{"compound": "monoclinic CsCoHfS3", "space_group": "P21/m", "method": "r²SCAN", "electron DOS effective mass [m0]": 1.1, "CB effective density of states at room temperature [cm⁻³]": 2.7e+19, "E(next same-spin CB) − E(lowest CB) [eV]": 0.26, "effective mass (holes) [m0]": 4.3, "DOS effective mass m*_DOS (holes) [m0]": 6.5, "VB effective density of states at room temperature [cm⁻³]": 4.1e+20}
{"compound": "Chevrel-phase ThMo6S8", "method": "r²SCAN", "electron DOS effective mass [m0]": 2.3, "CB effective density of states at room temperature [cm⁻³]": 8.8e+19, "energy difference between the first and second conduction bands [eV]": 0.00, "effective mass (holes) [m0]": 1.7, "DOS effective mass m*_DOS (holes) [m0]": 5.9, "VB effective density of states at room temperature [cm⁻³]": 3.6e+20}
{"compound": "cotunnite (lead chloride)", "space_group": "Pnma", "method": "r2SCAN+rVV10", "electron DOS effective mass [m0]": 0.88, "CB effective density of states at room temperature [cm⁻³]": 2.1e+19, "energy difference between the first and second conduction bands [eV]": 0.28, "effective mass (holes) [m0]": 0.89, "DOS effective mass m*_DOS (holes) [m0]": 1.4, "VB effective density of states at room temperature [cm⁻³]": 4.3e+19}
{"compound": "Cs3RbAg2Sb2", "space_group": "Pm", "method": "r2SCAN+rVV10", "electron DOS effective mass [m0]": 0.55, "CB effective density of states at room temperature [cm⁻³]": 1e+19, "energy difference between the first and second conduction bands [eV]": 0.31, "effective mass (holes) [m0]": 2.7, "DOS effective mass m*_DOS (holes) [m0]": 2.9, "VB effective density of states at room temperature [cm⁻³]": 1.2e+20}
{"compound": "Na2Cu2ThSe4", "space_group": "C2/m", "method": "r²SCAN", "electron DOS effective mass [m0]": 1.1, "CB effective density of states at room temperature [cm⁻³]": 2.9e+19, "energy difference between the first and second conduction bands [eV]": 0.64, "effective mass (holes) [m0]": 0.89, "DOS effective mass m*_DOS (holes) [m0]": 1.9, "VB effective density of states at room temperature [cm⁻³]": 6.6e+19}
{"compound": "Rb2DyAcSe4", "space_group": "P2/m", "method": "r2SCAN+rVV10", "electron DOS effective mass [m0]": 0.85, "CB effective density of states at room temperature [cm⁻³]": 2e+19, "energy difference between the first and second conduction bands [eV]": 0.07, "effective mass (holes) [m0]": 0.93, "DOS effective mass m*_DOS (holes) [m0]": 1.2, "VB effective density of states at room temperature [cm⁻³]": 3.5e+19}
{"compound": "cubic Fr2NaRuF6", "space_group": "Fm-3m", "method": "r²SCAN", "electron DOS effective mass [m0]": 8.1, "CB effective density of states at room temperature [cm⁻³]": 5.8e+20, "E(next same-spin CB) − E(lowest CB) [eV]": 1.53, "E_CBM(opposite spin) − E_CBM [eV]": 1.33, "effective mass (holes) [m0]": 27, "DOS effective mass m*_DOS (holes) [m0]": 22}
{"compound": "rhombohedral Ba2GaWO6", "space_group": "R-3m", "method": "r2SCAN+U", "electron DOS effective mass [m0]": 14, "CB effective density of states at room temperature [cm⁻³]": 1.3e+21, "E(next same-spin CB) − E(lowest CB) [eV]": 0.00, "E_CBM(opposite spin) − E_CBM [eV]": 0.40, "effective mass (holes) [m0]": 4.2, "DOS effective mass m*_DOS (holes) [m0]": 7.6}
{"compound": "orthorhombic AgScSnS3", "space_group": "Pnma", "method": "r²SCAN", "electron DOS effective mass [m0]": 1.2, "CB effective density of states at room temperature [cm⁻³]": 3.3e+19, "energy difference between the first and second conduction bands [eV]": 0.06, "effective mass (holes) [m0]": 1.1, "DOS effective mass m*_DOS (holes) [m0]": 1.0, "VB effective density of states at room temperature [cm⁻³]": 2.6e+19}
{"compound": "orthorhombic GaNpBr4", "space_group": "Imma", "method": "r2SCAN+rVV10", "electron DOS effective mass [m0]": 13, "CB effective density of states at room temperature [cm⁻³]": 1.1e+21, "E(next same-spin CB) − E(lowest CB) [eV]": 0.00, "effective mass (holes) [m0]": 3.2, "DOS effective mass m*_DOS (holes) [m0]": 6.4, "VB effective density of states at room temperature [cm⁻³]": 4.1e+20}
{"compound": "triclinic SeS (selenium monosulfide)", "space_group": "P1", "method": "r2SCAN+rVV10", "electron DOS effective mass [m0]": 1.4, "CB effective density of states at room temperature [cm⁻³]": 4.3e+19, "energy difference between the first and second conduction bands [eV]": 0.04, "effective mass (holes) [m0]": 0.60, "DOS effective mass m*_DOS (holes) [m0]": 1.7, "VB effective density of states at room temperature [cm⁻³]": 5.6e+19}
{"compound": "KLiPuBr5", "space_group": "C2/c", "method": "r2SCAN+rVV10", "electron DOS effective mass [m0]": 12, "CB effective density of states at room temperature [cm⁻³]": 1e+21, "E(next same-spin CB) − E(lowest CB) [eV]": 0.00, "E_CBM(opposite spin) − E_CBM [eV]": 1.65, "DOS effective mass m*_DOS (holes) [m0]": 23, "VB effective density of states at room temperature [cm⁻³]": 2.9e+21}
{"compound": "triclinic C5H4Br13Cu5N", "space_group": "P-1", "method": "r2SCAN+rVV10", "electron DOS effective mass [m0]": 9.0, "CB effective density of states at room temperature [cm⁻³]": 6.7e+20, "E(next same-spin CB) − E(lowest CB) [eV]": 0.09, "E_CBM(opposite spin) − E_CBM [eV]": 0.12, "effective mass (holes) [m0]": 7.4, "effective hole mass in the layer plane [m0]": 17}
{"compound": "monoclinic C6H8AuN3", "space_group": "C2/m", "method": "r2SCAN+rVV10", "electron DOS effective mass [m0]": 0.82, "CB effective density of states at room temperature [cm⁻³]": 1.9e+19, "energy difference between the first and second conduction bands [eV]": 1.12, "effective mass (holes) [m0]": 0.40, "DOS effective mass m*_DOS (holes) [m0]": 2.0, "VB effective density of states at room temperature [cm⁻³]": 6.9e+19}
{"compound": "Cs3TeO4Cl", "space_group": "P-43m", "method": "r2SCAN+rVV10", "electron DOS effective mass [m0]": 0.68, "CB effective density of states at room temperature [cm⁻³]": 1.4e+19, "energy difference between the first and second conduction bands [eV]": 2.53, "effective mass (holes) [m0]": 9.3, "DOS effective mass m*_DOS (holes) [m0]": 17, "VB effective density of states at room temperature [cm⁻³]": 1.8e+21}
{"compound": "red zinc diphosphide", "measured": "ZnP2 (P21/c): hole mass = 4.27 m_e (along a, exciton reflectivity and transmission spectra)", "method": "r²SCAN", "electron DOS effective mass [m0]": 1.6, "CB effective density of states at room temperature [cm⁻³]": 5.1e+19, "energy difference between the first and second conduction bands [eV]": 0.03, "effective mass (holes) [m0]": 0.61, "DOS effective mass m*_DOS (holes) [m0]": 1.9, "VB effective density of states at room temperature [cm⁻³]": 6.7e+19}